{"formula": "NdS (Fm-3m, 8 atoms per cell, diffraction)", "source": "measured", "volume of the conventional unit cell": "186.7 Å³, or 23.33 Å³ per atom"}
{"formula": "V2CdP2O10 (Fdd2, 120 atoms per cell, diffraction)", "source": "measured", "volume of the conventional unit cell": "1312 Å³, or 10.93 Å³ per atom"}
{"formula": "LaFeAsO (P4/nmm, 8 atoms per cell, diffraction)", "source": "measured", "volume of the conventional unit cell": "142.3 Å³, or 17.79 Å³ per atom"}
{"formula": "Sn2S3 (Pnma, 20 atoms per cell, diffraction)", "source": "measured", "volume of the conventional unit cell": "465.7 Å³, or 23.28 Å³ per atom"}
{"formula": "Li3BN2 (P42/mnm, Z = 2, single crystal, 295 K, single-crystal X-ray diffraction)", "source": "measured", "volume of the conventional unit cell": "113.4 Å³, or 9.45 Å³ per atom"}
{"formula": "Ru2MnGe (L21, Fm-3m, 16 atoms per cell, 298 K)", "source": "measured", "volume of the conventional unit cell": "214.4 Å³, or 13.40 Å³ per atom"}
{"formula": "GeS (Pnma, Z = 4, diffraction)", "source": "measured", "volume of the conventional unit cell": "164.3 Å³, or 20.54 Å³ per atom"}
{"formula": "ZrS2 (C6 (CdI2 type), P-3m1, Z = 1, 298 K)", "source": "measured", "volume of the conventional unit cell": "67.87 Å³, or 22.62 Å³ per atom"}
{"formula": "Fe3Sn (P63/mmc, Z = 2, powder XRD)", "source": "measured", "volume of the conventional unit cell": "112.4 Å³, or 14.05 Å³ per atom"}
{"formula": "RbTbP4O12 (P21/c, 72 atoms per cell, 298 K, diffraction)", "source": "measured", "volume of the conventional unit cell": "967.7 Å³, or 13.44 Å³ per atom"}
{"formula": "Yb2Ti2O7 (cubic pyrochlore, Fd-3m, 88 atoms per cell, 100 K, neutron powder diffraction)", "source": "measured", "volume of the conventional unit cell": "1002 Å³, or 11.39 Å³ per atom"}
{"formula": "Pr2MgGe2 (P4/mbm, 10 atoms per cell, diffraction)", "source": "measured", "volume of the conventional unit cell": "244.2 Å³, or 24.42 Å³ per atom"}